Calculated properties

When Ga2P3H3 (space group Cc) is calculated with HSE06 hybrid DFT, the theoretical least direct gap is 3.08 eV.
We ran HSE06 hybrid DFT on Cs2RbAu3 (space group Immm) and found that its theoretical least direct gap is 1.46 eV.
We ran DFT (PBE) on KBaNbSe4 (space group P2_1/m) (without spin polarization) and found that its theoretical least direct gap is 1.79 eV.
We ran HSE06 hybrid DFT on Zn4In3N5F2 (space group I-4m2) and found that its theoretical least direct gap is 1.43 eV.
When ZnCl2 (space group Pnnm) is calculated with HSE06 hybrid DFT, the theoretical least direct gap is 4.77 eV.
We ran HSE06 hybrid DFT on YBiO2Br2 (space group P4/nmm) and found that its theoretical least direct gap is 3.43 eV.
Experiment gives SbSI (Pnma) a smallest direct gap of 1.88 eV (paraelectric, along c, 298 K, E parallel to c, absorption edge). We ran HSE06 hybrid DFT on SbSI (space group Pnma) and found that its theoretical least direct gap is 2.36 eV.
When LiSiBO4 (space group I-4) is calculated with HSE06 hybrid DFT, the theoretical least direct gap is 9.06 eV, the density is 2.76 g/cm³ and the energy above competing phases is -2 meV/atom.
We ran HSE06 hybrid DFT on Li4HgS3 (space group P4/mmm) and found that its theoretical least direct gap is 3.56 eV.
We ran HSE06 hybrid DFT on SrInCl3 (space group Cmc2_1) and found that its theoretical least direct gap is 4.01 eV.
In the lab, TiO2 (anatase, I41/amd) shows a smallest direct gap of 3.98 eV (experiment quoted from earlier work). We ran HSE06 hybrid DFT on TiO2(B) and found that its theoretical least direct gap is 4.58 eV.
When Cs3LuCl6 (space group I4/m) is calculated with r2SCAN meta-GGA, the theoretical least direct gap is 5.77 eV.